Calculated properties

PBEsol gives HgZn3Se4 (Pmm2) (Pmm2-ordered) a volume of 23.9 Å³ per atom. HSEsol gives Rh2MnTa (P4/mmm) (remark: doubtful: it relaxed to a cell whose proportions differ from the given one's by over 8%) a volume of 14.5 Å³ per atom. r²SCAN gives Be17Zr2 (R-3m) a volume of 9.4 Å³ per atom. r²SCAN gives lead zirconate titanate 50/50 (P4mm) a volume of 13.8 Å³ per atom. r²SCAN gives PdNiCo4Fe6 (C2/m) (remark: doubtful: it relaxed to a cell whose proportions differ from the given one's by over 8%) a volume of 11.9 Å³ per atom. r²SCAN predicts that AlZn2Sc (Cmcm) has a volume of 16.4 Å³ per atom. r²SCAN gives SnGe5Se5Te (P2/m) (at a pressure of 3 GPa) a volume of 22.7 Å³ per atom. SevenNet-0 (machine-learned potential) gives In2AuZr (P4/mmm) a volume of 21.4 Å³ per atom. Experimentally, Pt3V (Pm-3m) has a volume of 14.59 Å³/atom (diffraction). LDA predicts that Cu3Au-type Pt3V has a volume of 14.2 Å³ per atom. r2SCAN+rVV10 gives SbB2O3F3 (P-1) a volume of 12.0 Å³ per atom. r2SCAN+rVV10 predicts that a randomly substituted solid solution of CdxPb1−xSe (x = 0.861) (P63mc) has a volume of 29.4 Å³ per atom. PET-OMat-S (machine-learned potential) predicts that aluminium orthovanadate (P2/c) (at a pressure of 3 GPa) has a volume of 9.3 Å³ per atom. r²SCAN gives Al2MgSiAs4 (Cmcm) a volume of 24.2 Å³ per atom. r²SCAN predicts that SrAg3In (Cm) has a volume of 24.4 Å³ per atom. r2SCAN+U gives RbNi(SO3)2 (R-3) a volume of 15.0 Å³ per atom. r²SCAN predicts that Ag3Hf5 (P4/mmm) has a volume of 20.1 Å³ per atom. r²SCAN predicts that Rh4YGe6 (I-42m) has a volume of 17.5 Å³ per atom. r2SCAN+rVV10 predicts that InTeS2 (R-3m) has a volume of 25.2 Å³ per atom. HSE03 gives Ga3Fe2Mn (Cmmm) (remark: doubtful) a volume of 16.9 Å³ per atom. r2SCAN+rVV10 gives Bi3Pd3Y (Cmc21) a volume of 23.1 Å³ per atom. r²SCAN predicts that Ba4Nb3O12 (P63mc) has a volume of 14.9 Å³ per atom. vdW-DF3-opt1 gives MoReS3Te (P3m1) (at a pressure of 3 GPa) a volume of 18.1 Å³ per atom. SevenNet-l3i5 (machine-learned potential) gives Cd2SiGePSbAs2 (P1) a volume of 26.3 Å³ per atom. r²SCAN gives GaTi4N2 (Cmcm) a volume of 12.3 Å³ per atom. r2SCAN+rVV10 gives PdRhBa2 (R3m) (+1.5% [1-100] uniaxial strain) a volume of 37.0 Å³ per atom. PBEsol gives NbIr2 (Fd-3m) a volume of 15.7 Å³ per atom. PBEsol gives Mg2Sr2SeS3 (Pmm2) a volume of 23.4 Å³ per atom. r2SCAN+rVV10 predicts that Sn2Li2Se3 (R-3m) has a volume of 23.4 Å³ per atom. PBEsol predicts that InAlPAs (R3m) has a volume of 24.1 Å³ per atom. r²SCAN predicts that Pd2AsSe (P21/c) has a volume of 18.2 Å³ per atom. r²SCAN predicts that Al4Ga3PtSr2 (P-4m2) has a volume of 20.6 Å³ per atom. r²SCAN predicts that a randomly substituted solid solution of CoxFe1−xB (x = 0.75) (Pnma) has a volume of 7.7 Å³ per atom.